Crystal  Space group  System  Functional  Calculated electronic band gap [eV]  experiment
H1 In1 S1 Si2  #156  -  DFT-LDA  1.52  -
Ba3 P4 Ta1  #62  -  hybrid DFT (HSE06)  0.00  -
Pd5 Sc1 Te1  #123  -  DFT (r2SCAN)  0.00  -
ZnMn2(PO4)2·H2O  #14  -  hybrid DFT (HSE06)  4.79  -
2H-MoTe2  #194  (11-20) biaxial strain, ε∥ = +1.5%, ε⊥ = 0  rVV10  0.72  unstrained MoTe2 (2H (alpha), P63/mmc): band gap = 0.96 eV (77 K, scanning tunneling spectroscopy)
VIr3Ga2  P4/mmm  at 5 GPa  DFT (r2SCAN)  0.00  -
Ga1 Hf2 Ir5  #55  -  DFT (r2SCAN)  0.00  -
Ca2 K3 O6 Rh1  #12  -  hybrid DFT (HSE06)  1.69  -
Ga1 P1  #136  -  SCAN+rVV10  1.34  Ga1 P1 (phase not stated): band gap = 2.32 eV (77 K, indirect)
Ba2 Cd1 Cu1  #160  same cell size and shape as Ba2AgCu  hybrid DFT (HSE06)  0.00  -
Bi4 Ca2 Pd3  #139  -  r²SCAN+rVV10  0.00  -
C16H15BrN2OS2  #2  -  hybrid DFT (HSE06)  2.86  -